A V_S center in Ag3 S4 Ta1 in #215 was studied in HSE06, where its E(0/-1) - E_VBM equals 2.68 eV and its E_CBM - E(0/-1) equals 0.10 eV.
O6 Rh2 Sr3 in #167 (T = 600 K) was studied in r²SCAN, where its lattice heat conductivity equals 2.6 W/m-K, its phonon thermal conductivity of the isotopically pure crystal equals 2.6 W/m-K, its lattice thermal conductivity of a polycrystal with 100 nm grains equals 2.3 W/m-K, its lattice thermal diffusivity equals 0.90 mm²/s, its heat capacity at constant volume (C_v) equals 2.93 MJ/(m³ K) and its heat-capacity-weighted mean anharmonic linewidth relative to frequency (%) equals 5.6.
Sc3Mg2Pd4 in P-3m1 was studied in r²SCAN, where its spectral position of the reflectivity minimum equals 410 nm and its reflectance at the local minimum of the reflection spectrum equals 39 %.
magnesium cyanamide in #166 was studied in r²SCAN, where its energy above the ground-state hull equals 0.0 meV per atom, its E_coh equals 5.48 eV atom⁻¹ and its mass density equals 2.46 g/cm3.
Ir1 O6 Sr3 in #14 was studied in r²SCAN, where its bandgap pressure coefficient α_P equals -6.2 meV/GPa, its calculated band gap volume deformation potential equals 0.71 eV, its calculated direct-gap volume deformation potential a_V equals 0.65 eV, its logarithmic volume derivative of the magnetic moment equals 0.09 and its K equals 115 GPa.
Pd2PtSn in F-43m was studied in r²SCAN, where its free-carrier plasma energy without interband screening equals 7.07 eV, its lowest plasmon frequency equals 17.70 eV, its quasi-static Q_LSPR (−ε_1/ε_2) at 633 nm equals 0.68, its solar-weighted absorptance of an optically thick sample equals 33 %, its luminous transmittance T_lum for a 10 nm thin film equals 40 % and its ⟨ε_2^inter⟩ (800–2500 nm) equals 15.
Fe1 O7 P2 Zn1 in #2 was studied in r²SCAN+U, where its first-neighbor distance r(P–O) equals 1.51 angstrom, its first-neighbor distance r(Fe–O) equals 1.97 angstrom and its first-neighbor distance r(Zn–O) equals 1.99 angstrom.
Ag1 Au1 Zr1 in #44 was studied in r²SCAN, where its unscreened plasma frequency equals 4.14 eV, its √⟨v_F²⟩ equals 4.96 ×10⁵ m/s, its product of resistivity and mean free path equals 14.8 ×10⁻¹⁶ Ω m², its smallest principal plasma frequency equals 3.15 eV, its ω_p,max equals 5.24 eV and its product of resistivity and electron mean free path along the most favourable axis equals 9.60 ×10⁻¹⁶ Ω m².
Ge2 Sb1 Sr2 in #127 was studied in r²SCAN+rVV10, where its free-carrier plasma energy without interband screening equals 3.53 eV, its minimum Drude plasma frequency over polarization directions equals 3.39 eV, its lowest plasmon frequency equals 13.40 eV, its quasi-static Q_LSPR (−ε_1/ε_2) at 633 nm equals 0.19, its solar-weighted absorptance of an optically thick sample equals 46 % and its luminous transmittance T_lum for a 10 nm thin film equals 24 %.
Within r²SCAN, Au1 Dy1 In1 in #189 is found to have a ρ(300 K) of 40.0 uOhm cm.
Within r²SCAN + spin-orbit coupling, p-type carriers in alpha-barium hexafluorozirconate (remark: The holes are so heavy that they may hop rather than move in bands, which the calculation assumes) is found to have a S (600 K, doping 1e+18 cm⁻³) of 830 μV K⁻¹, a S (600 K, doping 1e+19 cm⁻³) of 632 μV K⁻¹, a S (600 K, doping 1e+20 cm⁻³) of 434 μV K⁻¹ and a S (600 K, doping 1e+21 cm⁻³) of 236 μV K⁻¹.
Within r²SCAN+rVV10, F5 O1 Tl2 U1 in #107 is found to have a first-neighbor distance r(U–O) of 1.88 angstrom, a first-neighbor distance r(U–F) of 2.12 angstrom and a first-neighbor distance r(Tl–F) of 3.04 angstrom.
Within r²SCAN, the (01-12) surface of μ-phase Ta7Fe6 (outermost layer half a plane of Ta, subsurface Ta and Fe) is found to have an E_vac − E_F of 3.99 eV.
A Mg_Sc center in scandium carbodiimide in #167 was studied in DD-RSH-CAM (remark: further charges may be stable), where its E(0/-1) - E_VBM equals 1.26 eV and its E_CBM - E(0/-1) equals 4.72 eV.
Au1 Ga2 Pd1 in #11 was studied in r²SCAN, where its reflectivity for light of wavelength 450 nm equals 61 %, its reflectivity for light of wavelength 550 nm equals 69 %, its reflectivity for light of wavelength 633 nm equals 68 % and its reflectivity for light of wavelength 650 nm equals 67 %.
TlCu2SnBr8 in P-1 was studied in r²SCAN+rVV10, where its electron effective mass m* equals 4.30 m_e.
Within r²SCAN+rVV10, C10H16O10Zn in #2 is found to have a m* of holes at 5° from the a-axis of 2.9 m_e and a hole eff. mass (b direction) of 9.5 m_e.
F2 Ge1 O4 V2 in #62 was studied in r²SCAN+U, where its slope of ω(P) for the highest-energy phonon equals 5.7 cm-1/GPa, its mode Grüneisen parameter γ of the highest optical phonon equals 0.80, its minimum mode Grüneisen parameter for frequencies at or above 50 cm-1 equals -0.62 and its bulk modulus B equals 116 GPa.
Within r²SCAN+U, Mn1 O8 Sn2 Sr2 in #12 is found to have an electron effective mass m* of 8.50 m_e.
lanthanum arsenate in #141 was studied in r²SCAN shifted to the HSE06 gap, where its n_∞ equals 1.79, its high-frequency dielectric constant equals 3.21, its 589 nm refractive index equals 1.81, its Δn(λ → ∞) equals 0.073, its birefringence (λ = 589 nm) equals 0.075 and its Abbe number (ν_d) equals 53.
Within r²SCAN, ordered Ag2Te0.5Se0.5 in #15 is found to have an electron occupation of the 4d subshell per silver atom of 9.9, a DOS-weighted average of E − E_F over occupied Ag 4d states of -4.31 eV, an electron occupation of the 5s subshell per tellurium atom of 1.8, a DOS-weighted average of E − E_F over occupied Te 5s states of -11.74 eV, an electron occupation of the 5p subshell per tellurium atom of 4.8 and a DOS-weighted average of E − E_F over occupied Te 5p states of -3.17 eV.
F6 Ho1 K1 Rb2 in #225 was studied in r²SCAN, where its electron occupation of the 2p subshell per fluorine atom equals 5.7 and its fluorine 2p band centre (filled states only, valence band top at zero) equals -0.58 eV.
Br2 In2 O5 Ra3 in #139 was studied in r²SCAN, where its formation energy per atom equals -2.33 eV atom⁻¹.
B2 Fe1 O6 Sn1 in #2 was studied in r²SCAN+U, where its critical temperature for antiferromagnetic order equals 2.9 K, its mean-field transition temperature T_MF equals 3.9 K, its Curie–Weiss θ equals -2.4 K, its magnon bandwidth W equals 0.60 meV, its max. magnon speed equals 0.25 km/s and its slowest spin-wave velocity v_sw equals 0.16 km/s.
Within r²SCAN, In3 Ni1 Y8 in #186 is found to have a volume per atom of 27.5 Å^3/atom.
Within GW (G0W0@r²SCAN), Cu2 Mn3 O8 in #12 is found to have a QP weight at the VBM of 0.66 and a Z factor at the conduction band edge of 0.65.
Within r²SCAN, Au3 Ba3 In8 in #12 is found to have a D(E_F) with spin-orbit interaction of 0.47 per eV per atom.
Within r²SCAN+rVV10, Ca6PtSb2 in P-62m is found to have a volume per atom of 29.2 Å^3/atom.
Within HSE06, the (10-10) surface of Ir1 La3 Pd2 Sn3 in #189 (19.6 Å thick film) is found to have a calculated bandgap of 0.00 eV.
As1 Ba1 Ge1 Rh2 in #107 was studied in r²SCAN, where its spectral position of the reflectivity minimum equals 410 nm and its reflectance at the local minimum of the reflection spectrum equals 35 %.
beta-tin(II) sulfide ((001) plane strained biaxially by +1%) was studied in HSE06, where its volume per atom equals 24.8 Å^3/atom. In the lab, unstrained SnS (Pnma) shows a volume of 24.31 Å³/atom (diffraction).
Within r²SCAN, Mg2 O7 Ta2 in #227 is found to have a mass density of 6.571 g/cm3, a mean NN distance of 2.022 angstrom, a lattice parameter a of 10.18 angstrom and a mean bond length between the Mg site and its 2 nearest neighbours of 2.205 angstrom.